DFT results

Crystal & Symmetry & Case & lab value & Theory & Remark & Result \\
\hline
Mg4Ta2O9 & P321 & - & - & PBEsol & - & ΔE$_f$ -2.80 eV per atom \\
hexagonal magnesium monoxide & P6$_3$/mmc, no. 194 & - & MgO (Fm-3m): transverse speed of sound = 6.03 km/s, Debye temperature = 946 K (limit as T approaches 0 K); MgO (periclase, Fm-3m): longitudinal speed of sound = 9.68 km/s (298 K, isotropic average from elastic moduli) & r2SCAN & - & ratio of bulk modulus to shear modulus 1.59; longitudinal wave speed c$_L$ 9.21 km s⁻¹; S-wave velocity V$_S$ 5.39 km s⁻¹; Debye-averaged speed of sound 5.98 km s⁻¹; θ$_{Debye}$ 845 K; theoretical minimum κ$_L$ 2.5 W m⁻¹ K⁻¹ \\
elemental silicon & - & Na–Au defect pair (Na$_{\mathrm{i}}$–Au$_{\mathrm{Si}}$) & - & r2SCAN & - & (+/0) level relative to the valence band maximum 0.15 eV; (0/−) level relative to the valence band maximum 0.58 eV; (−/2−) level relative to the valence band maximum 0.93 eV \\
CaBe2Ge2-type LaIr$_2$Si$_2$ & - & - & - & r2SCAN & - & La 5d orbital occupancy per atom 2.2; occupied La 5d band centre relative to E$_F$ -3.06 eV; La 4f orbital occupancy per atom 0.2; occupied La 4f band centre relative to E$_F$ -2.18 eV; Ir 5d orbital occupancy per atom 8.1; occupied Ir 5d band centre relative to E$_F$ -3.29 eV \\
hexagonal CaAgAs & P6$_3$mc, no. 186 & - & CaAgAs (P-62m): Debye temperature = 278 K (single crystal, calorimetric, low-temperature Cp/T fit with T^3 and T^5 terms) & PBEsol & - & C44 36.62 GPa; Poisson's ratio (Voigt–Reuss–Hill average) 0.265; longitudinal wave velocity of the polycrystalline aggregate 4.244 km s⁻¹; isotropic aggregate V$_S$ 2.400 km s⁻¹; Debye temperature derived from elastic moduli 286.9 K \\
trigonal NaCoZnH$_6$ & P312, no. 149 & - & - & r2SCAN & - & volume per atom 9.1 A^3/atom \\
triclinic Y$_6$O$_5$F$_8$ & P1, no. 1 & - & - & r2SCAN shifted to the HSE06 gap & - & a-axis refractive index at 589 nm 1.72; RI at 589 nm (7° from the c axis) 1.75; principal refractive index at 589 nm approximately along b* 1.76 \\
Ca4GeSi & R-3m & at 300 K & - & r2SCAN & - & third- to second-order force ratio F$_3$/F$_2$ in percent at classical thermal displacements 18; percentage of the inverse lifetime of heat-carrying phonons due to four-phonon collisions 6; percentage contribution of tunneling to thermal conductivity 5 \\
rhombohedral Rb$_2$PaU$_3$O$_{12}$ & R$\bar{3}$m, no. 166 & - & - & r2SCAN & - & J$_s$ 0.033 T; spin polarization ratio at the Fermi level 100 % \\
TaVC2 & R-3m & - & - & r2SCAN & - & calculated density 10.49 g/cm3; energy relative to competing phases 62 meV/atom; E$_{coh}$ per atom 7.52 eV per atom; density of states at the Fermi level 0.35 per eV per atom \\
Nb2Fe3Ru & P63/mmc & - & - & r2SCAN & - & B$_0$ 188 GPa \\
tetragonal Ni$_9$SiSb$_2$ & P4/mmm, no. 123 & - & - & r2SCAN & - & width of the hyperbolic region 0.00 eV; mean ε2 over 800–2500 nm (interband only, no Drude term) 40 \\
WO2Cl2 & Pmc21 & interstitial H & - & r2SCAN+rVV10 with HSE06 band edges & further charges may be stable & (+/0) level relative to the valence band maximum 2.21 eV; (+/0) level's depth below the conduction band minimum 0.99 eV \\
Mn$_3$W gate on SiO$_2$ & - & - & - & r2SCAN with HSE06 band edges & a learned potential made the glass; doubtful & p-type Schottky barrier height 5.242 eV \\
Pd(001)/Ca-terminated orthorhombic perovskite-type CaZrO$_3$(010) & - & - & - & r2SCAN+rVV10 & this method failed a lab check: a work of adhesion's change between two substrates & work of interfacial separation per unit area 1.28 J/m²; work of adhesion (lesser of the work of separation and twice the metal surface energy) 1.28 J/m²; Young contact angle θ$_Y$ 113 ° \\
4H-carborundum & - & vacancy–Si defect pair (VC–SiC) & - & HSE06 & Si_C–v_C can rearrange into a lower defect & pairing energy for Si$_{\mathrm{C}}^{0}$ + V$_{\mathrm{C}}^{2+}$ -> (Si$_{\mathrm{C}}$–V$_{\mathrm{C}}$)$^{2+}$ (positive = bound) 0.63 eV; pairing energy for Si$_{\mathrm{C}}^{0}$ + V$_{\mathrm{C}}^{+}$ -> (Si$_{\mathrm{C}}$–V$_{\mathrm{C}}$)$^{+}$ (positive = bound) 1.08 eV; pairing energy for Si$_{\mathrm{C}}^{0}$ + V$_{\mathrm{C}}^{0}$ -> (Si$_{\mathrm{C}}$–V$_{\mathrm{C}}$)$^{0}$ (positive = bound) 1.52 eV; pairing energy for Si$_{\mathrm{C}}^{0}$ + V$_{\mathrm{C}}^{-}$ -> (Si$_{\mathrm{C}}$–V$_{\mathrm{C}}$)$^{-}$ (positive = bound) 1.50 eV \\
monoclinic Ba$_2$GeSe$_4$ & P2$_1$/m, no. 11 & +3% biaxial strain in the (100) plane, other dimensions held & - & PBEsol & - & reciprocal of the direction-averaged inverse hole effective mass 0.433 mₑ; energy relative to the unstrained structure 10.99 meV/atom; mean in-plane normal stress in the tension-positive convention 1.849 GPa \\
Ba3Ce2UP6 & No. 12 & - & - & r2SCAN+rVV10 & - & PDOS(E$_F$) of barium 5d orbitals per eV per atom of Ba 0.034; PDOS(E$_F$) of cerium 5d orbitals per eV per atom of Ce 0.017; PDOS(E$_F$) of cerium 4f orbitals per eV per atom of Ce 5.24; PDOS(E$_F$) of uranium 6d orbitals per eV per atom of U 0.012; PDOS(E$_F$) of uranium 5f orbitals per eV per atom of U 0.043; PDOS(E$_F$) of phosphorus 3p orbitals per eV per atom of P 0.010 \\
triclinic C$_9$H$_7$BrCuN$_3$O$_2$ & P$\bar{1}$, no. 2 & - & - & r2SCAN+rVV10 & - & net magnetic moment μ 0.00 μ_B/atom \\
monoclinic AuAsO$_3$ & C2/m, no. 12 & - & - & r2SCAN & - & As-site V$_{zz}$ 4.94 ×10²¹ V/m²; asymmetry parameter of the electric field gradient at As 0.36; absolute value of the nuclear quadrupole coupling constant of arsenic 37.2 MHz; highest-frequency As NQR line 19.0 MHz \\
rhombohedral RbH$_3$ & R3m, no. 160 & - & - & r2SCAN & - & average volume of rubidium atoms by Bader partitioning 30.8 Å^3; average volume of hydrogen atoms by Bader partitioning 12.5 Å^3 \\
tetragonal Au$_3$GeS$_4$ & I$\bar{4}$2m, no. 121 & - & - & r2SCAN & - & ΔE$_f$ -0.04 eV per atom \\
monoclinic BaCeBr$_6$ & Cc, no. 9 & - & - & r2SCAN+rVV10 shifted to the HSE06 gap & - & computed E$_{onset}$ − E$_g$ 0.15 eV; direct absorption onset at α = 10 μm⁻¹ 2.83 eV; α$_{dir}$(589 nm) 0.00 per μm; ideal solar cell efficiency η (thickness L = 0.5 μm, direct absorption) 10.9 % \\
rhombohedral YbFe$_2$O$_4$ & R$\bar{3}$m, no. 166 & - & - & PBEsol+SOC & 4f moments left out & net magnetic moment μ 1.15 μ_B/atom \\